Ba3UMnS6 (K4CdCl6 type, R-3c, hexagonal axes, Z = 6) by measurement -> unit-cell volume 1707 Å³
BaNa2Al4Si4O16 (Iba2, Z = 4, diffraction) by measurement -> unit-cell volume 1436 Å³
SiMo3 (Pm-3n, Z = 2, diffraction) by measurement -> unit-cell volume 116.6 Å³
C11H9 (P-1, Z = 2, 293 K, diffraction) by measurement -> unit-cell volume 353 Å³
PaC (NaCl type, Fm-3m, Z = 4) by measurement -> unit-cell volume 130.1 Å³
SrBi6P4O20 (P-1, Z = 1, 293 K, diffraction) by measurement -> unit-cell volume 421.2 Å³
PbFCl (matlockite, P4/nmm, Z = 2, 299 K, X-ray diffraction) by measurement -> unit-cell volume 121.9 Å³
VPt2 (Immm, 6 atoms per cell, diffraction) by measurement -> unit-cell volume 86.34 Å³
NiPbSe2O6 (Pnma, Z = 4, 293 K, diffraction) by measurement -> unit-cell volume 544.8 Å³
BaPbO3 (orthorhombic distorted perovskite, Imma, 20 atoms per cell, ceramic, 300 K, Ibmm setting, X-ray powder diffraction) by measurement -> unit-cell volume 310.3 Å³
Li (Im-3m, 2 atoms per cell) by measurement -> unit-cell volume 42.55 Å³
Cs10Ga9H25 (P63/mcm, Z = 2, 298 K, diffraction) by measurement -> unit-cell volume 1934 Å³
Zn3As2O6 (Pbam, Z = 4, diffraction) by measurement -> unit-cell volume 685.6 Å³
CdGa2S4 (I-4, Z = 2, diffraction) by measurement -> unit-cell volume 313.2 Å³
Na2Ta4O11 (R-3c, hexagonal axes, Z = 6, diffraction) by measurement -> unit-cell volume 1223 Å³
Co3Ta (α, Cu3Au type, Pm-3m, 4 atoms per cell, metastable phase, X-ray diffraction) by measurement -> unit-cell volume 48.51 Å³
NaReO4 (H0_4 type, I41/a, Z = 4) by measurement -> unit-cell volume 338.5 Å³
Mg3Ru2 (P4132, 20 atoms per cell, 293 K, diffraction) by measurement -> unit-cell volume 333.6 Å³
La2Zr2O7 (pyrochlore, Fd-3m, Z = 8, powder XRD) by measurement -> unit-cell volume 1251 Å³
NaBa4Ge3S10Cl (hexagonal, P63, 38 atoms per cell) by measurement -> unit-cell volume 995.8 Å³
BPO4 (H0_7, I-4, Z = 2) by measurement -> unit-cell volume 125.4 Å³
VF2 (rutile, P42/mnm, 6 atoms per cell) by measurement -> unit-cell volume 74.7 Å³
Fe3Si (Fm-3m, 16 atoms per cell, diffraction) by measurement -> unit-cell volume 180.8 Å³
Na2Te3Mo3O16 (C2, Z = 2, 293 K, diffraction) by measurement -> unit-cell volume 675.3 Å³